We ran DFT-LDA on a Ba<sub>Rb</sub> center in Rb<sub>2</sub>ZnNiCl<sub>6</sub> (space group P-3, trigonal) (1 in 6) and found that its net spin magnetic moment per cell is 5 μ_B and its max. atomic spin moment m<sub>s</sub> is 1.253 μ_B.
When Sn<sub>2</sub>TeS<sub>6</sub> (space group C2/m, monoclinic) (no spin) is calculated with GGA-PBE, the crystal density is 3.65 g cm⁻³ and the cohesive energy per atom is 3.24 eV per atom.
We ran rigid-ion Morse (force field) on MgZn<sub>2</sub>O<sub>3</sub> (space group I4/mmm, tetragonal) (-2.25% uniaxial strain along [001], other dimensions held) and found that its ΔE vs. the undeformed cell is 5.193 meV/atom and its longitudinal stress in uniaxial tension (+) or compression (−) is -8.466 GPa.
When MgIn<sub>2</sub> (space group I4/mmm, tetragonal) is calculated with r²SCAN, the crystal density is 5.88 g cm⁻³, the cohesive energy per atom is 2.24 eV per atom and the Fermi-level density of states is 0.39 per eV per atom.
We ran r²SCAN+rVV10 on LuAgTe<sub>2</sub> (space group P-3m1, trigonal) and found that its volume per atom is 27.7 Å³/atom.
We ran r²SCAN+rVV10 on CsRbSn<sub>2</sub>Bi<sub>2</sub> (space group P-6m2, hexagonal) and found that its crystal density is 5.84 g cm⁻³, its signed distance to the hull of all other phases (positive above) is 8 meV/atom, its cohesive energy per atom is 2.63 eV per atom and its Fermi-level density of states is 0.01 per eV per atom.
When Zr3V3Ga8 (space group Immm) is calculated with r²SCAN, the crystal density is 7.06 g cm⁻³, the signed distance to the hull of all other phases (positive above) is 85 meV/atom, the cohesive energy per atom is 4.28 eV per atom and the Fermi-level density of states is 0.37 per eV per atom.
We ran an optimally tuned hybrid (PBE-based, with a spin-orbit correction) on CuAlCl<sub>4</sub> (space group P-42c, tetragonal) and found that its computed E<sub>g</sub>^dir − E<sub>g</sub> (optimally tuned hybrid) is 0.11 eV.
When Hg<sub>2</sub>MoO<sub>4</sub> (space group P2/c, monoclinic) is calculated with HSE, the computed electronic band gap is 2.78 eV.
When K<sub>2</sub>Ca<sub>3</sub>Si<sub>3</sub>O<sub>10</sub> (space group C2/c, monoclinic) is calculated with r²SCAN, the high-frequency dielectric constant ε<sub>∞</sub> is 2.82, the frequency of the lowest-lying optical mode is 82 cm^-1, the wavenumber of the highest vibrational mode at the Brillouin zone center with TO–LO splitting is 1091 cm^-1 and the dielectric factor 1/ε∞ − 1/ε0 in the Fröhlich coupling is 0.254.
When Li<sub>4</sub>Pt<sub>3</sub>O<sub>8</sub> (space group R-3m, rhombohedral) is calculated with G₀W₀@r²SCAN (with r²SCAN's spin-orbit coupling added), the computed direct bandgap E<sub>g</sub>,dir (G0W0 with SOC) is 3.39 eV and the computed energy difference between the lowest direct and fundamental quasiparticle gaps (G₀W₀ including spin–orbit coupling) is 0.00 eV.
When Cs<sub>2</sub>AgBiCl<sub>6</sub> double perovskite is calculated with GGA-PBEsol, the lattice parameter a is 10.67 Å, the crystal density is 4.344 g cm⁻³, the mean nearest-neighbor separation is 2.873 Å, the distance from cesium to the closest atom in its first coordination shell is 3.774 Å and the distance from Cs to its farthest first-shell neighbor is 3.774 Å. In experiments on it, a = 10.775 Å (powder X-ray diffraction at room temperature).
We ran r²SCAN+rVV10 on RbAuC<sub>4</sub> (space group R-3m, rhombohedral) and found that its crystal density is 5.15 g cm⁻³, its signed distance to the hull of all other phases (positive above) is 3 meV/atom, its cohesive energy per atom is 6.02 eV per atom and its Fermi-level density of states is 0.17 per eV per atom.
When Sr<sub>2</sub>CoGaO<sub>5</sub> (space group Pbam, orthorhombic) is calculated with r²SCAN+U, the crystal density is 5.65 g cm⁻³.
We ran r²SCAN+rVV10 on Li3FeSe2I2 (space group P-4m2) and found that its magnetization M is 0.00 Bohr magnetons per atom.
When HfNiSi (space group F-43m, cubic) is calculated with DFT-LDA, the hole effective mass m<sub>h</sub>* harmonically averaged over directions is 0.744 mₑ, the G<sub>VRH</sub> is 98.92 GPa, the E<sub>VRH</sub> is 250.4 GPa, the c<sub>11</sub> is 312.2 GPa and the c<sub>12</sub> is 111.1 GPa.
When galena (PbS) (space group Fm-3m, cubic) is calculated with AM05, the computed E<sub>g</sub> (direct) is 0.411 eV. In experiments on it, the smallest direct gap is 0.41 eV (rocksalt, 300 K, direct).
When Au<sub>2</sub>O<sub>3</sub> (space group Fdd2, orthorhombic) is calculated with at 0 K, r²SCAN+rVV10, the maximum clamped Pockels coefficient r^S is 1.59 pm/V, the largest n³r at constant strain is 22.3 pm/V and the clamped (n³r/ε)_max with ε along the field is 3.55 pm/V.
When CuInS<sub>2</sub> (space group Pna2<sub>1</sub>, orthorhombic) is calculated with HSE, the computed smallest valence-to-conduction band separation at the same k-point is 1.22 eV. In the lab, CuInS2 (chalcopyrite, I-42d) shows a band gap of 1.5 eV (298 K).
When TaTiMo (space group P3m1, trigonal) is calculated with r²SCAN, the product of resistivity and electron mean free path in the ab plane is 10.65 10⁻¹⁶ Ω m², the out-of-plane (c-axis) ρλ product is 6.281 10⁻¹⁶ Ω m², the ν<sub>H</sub> is 0.344, the v<sub>L</sub> (polycrystal) is 5.063 km/s, the aggregate shear-wave velocity V<sub>S</sub> is 2.466 km/s and the elastic-constant Debye temperature T<sub>D</sub> is 322.6 K.
When Cs<sub>2</sub>CdGe<sub>4</sub> (space group Imm2, orthorhombic) is calculated with r²SCAN, the high-frequency dielectric constant ε<sub>∞</sub> is 6.17.
When TaVSe5 (space group Pm) is calculated with PBE+D3(BJ), the computed E<sub>g</sub> (direct) is 0.433 eV.
When ScPb<sub>2</sub>TaO<sub>6</sub> (space group Amm2, orthorhombic) is calculated with GGA-PBE, the computed electronic band gap is 2.85 eV.
When Cd<sub>2</sub>Mn<sub>3</sub>O<sub>8</sub> (space group C2/m, monoclinic) is calculated with GGA-PBE, the crystal density is 5.72 g cm⁻³, the signed distance to the hull of all other phases (positive above) is -38 meV/atom and the cohesive energy per atom is 4.48 eV per atom.
We ran PET-OMAD-S (machine-learned potential) on CsCl-type NiAl (at 2.5 GPa) and found that its volume per atom is 11.6 Å³/atom. Measurements on NiAl (Pm-3m) at ambient pressure find a volume of 11.96 Å³/atom (diffraction).
When NbSiSb (space group P4/nmm, tetragonal) is calculated with r²SCAN+rVV10, the crystal density is 7.41 g cm⁻³, the signed distance to the hull of all other phases (positive above) is -40 meV/atom, the cohesive energy per atom is 5.29 eV per atom and the Fermi-level density of states is 0.16 per eV per atom.
We ran r²SCAN on Hf<sub>2</sub>Ti<sub>3</sub>Ta (space group P-6m2, hexagonal) and found that its volume per atom is 19.1 Å³/atom.
When the (11-20) surface of CoCuGa3 (space group P3m1) is calculated with RPBE, the dissociative adsorption barrier of gas-phase H<sub>2</sub> (RPBE) is 0.21 eV, the RPBE energy barrier for H<sub>2</sub> dissociation from the molecularly adsorbed state is 0.08 eV, the RPBE molecular adsorption energy of H<sub>2</sub> is -0.21 eV and the RPBE dissociative adsorption energy of H<sub>2</sub> (adjacent fragments) is -0.28 eV.
We ran optB86b-vdW on Cs<sub>2</sub>Te (space group Fm-3m, cubic) and found that its crystal density is 3.80 g cm⁻³. Experiment gives Cs2Te (Pnma) a density of 4.3 g/cm³ (pycnometric).
We ran GGA-PBEsol on NiAs-type ScTe (-1.2% uniaxial strain along [0001]) and found that its volume per atom is 24.5 Å³/atom.
When ZnMoTeO<sub>6</sub> (space group P2<sub>1</sub>2<sub>1</sub>2, orthorhombic) is calculated with r²SCAN+rVV10, the volume per atom is 12.9 Å³/atom. In the lab, it shows a volume of 13.16 Å³/atom (293 K, diffraction).
When NaUN<sub>2</sub> (space group C2/c, monoclinic) is calculated with r²SCAN, the formation enthalpy is -1.27 eV per atom.